At the DFT (PBEsol) level, CaTiRhP2 in I-4m2 shows a formation energy of -1.1 eV/atom. At the optB88-vdW level, monoclinic Ag2GaBTe2Se2 in C2, monoclinic (remark: doubtful: it includes the strain energy of another functional's geometry) shows a ΔE_mix vs. I-4 Ag2GaBSe4 and I-4 Ag2GaBTe4 of 9.404 meV/atom. According to r2SCAN meta-GGA, monoclinic LiBi4Nb3O14 in C2/c, monoclinic has a theoretical direct gap Eg^dir of 3.26 eV and a theoretical band gap in the presence of spin-orbit coupling of 3.02 eV. Measurements on it find a band gap of 3.0 eV (UV-visible spectra). At the r2SCAN meta-GGA level, monoclinic Gd2Co2Si3Ge3 in C2, monoclinic shows a magnetization M of 1.4 μB/atom. According to r2SCAN+D3(BJ), NbRe2S4Se2 in P3m1 has an atomic volume of 20 A^3/atom. According to r2SCAN meta-GGA, anti-Ruddlesden-Popper Na4OI2 has a formation energy of -1.5 eV/atom. At the PET-OMat-S (machine-learned potential) level, MnGa2Se4 in I-42m shows an atomic volume of 26 A^3/atom. In experiments on MnGa2Se4 (I-4), the volume is 24.76 Å³/atom (diffraction). According to r2SCAN+rVV10, Na3MnPu2Se6 in C2/m has a theoretical E_gap of 0.0 eV.